Calculated properties

[r2SCAN] BaLa2PtO5 (P4/mbm, No. 127): electronic part of the relative permittivity (εel) = 5.27, ε0 − ε∞ = 24.3, real part of the refractive index = 2.30, double refraction = 0.075, reflectance in the transparent region below the gap = 0.155, optical polarizability = 19.9 Å³ per formula unit
[HSE06] Mn2(HPO3)F2 (Pnma): electronic part of the relative permittivity (εel) = 2.63, real part of the refractive index = 1.62, double refraction = 0.039, reflectance in the transparent region below the gap = 0.056, optical polarizability = 9.01 Å³ per formula unit
[HSE06] zinc succinate (C2, No. 5): electronic part of the relative permittivity (εel) = 2.38, real part of the refractive index = 1.54, double refraction = 0.127, reflectance in the transparent region below the gap = 0.045, optical polarizability = 10.3 Å³ per formula unit
[HSE06] AgGaTe2 (P-4m2): electronic part of the relative permittivity (εel) = 9.25, real part of the refractive index = 3.04, double refraction = 0.012, reflectance in the transparent region below the gap = 0.255, optical polarizability = 21.1 Å³ per formula unit [experimental value: AgGaTe2 (I-42d): electronic permittivity 11 (along c, 300 K), size of the birefringence 0.038 (at 1300 nm); AgGaTe2 (chalcopyrite, I-42d): refractive index 3.3]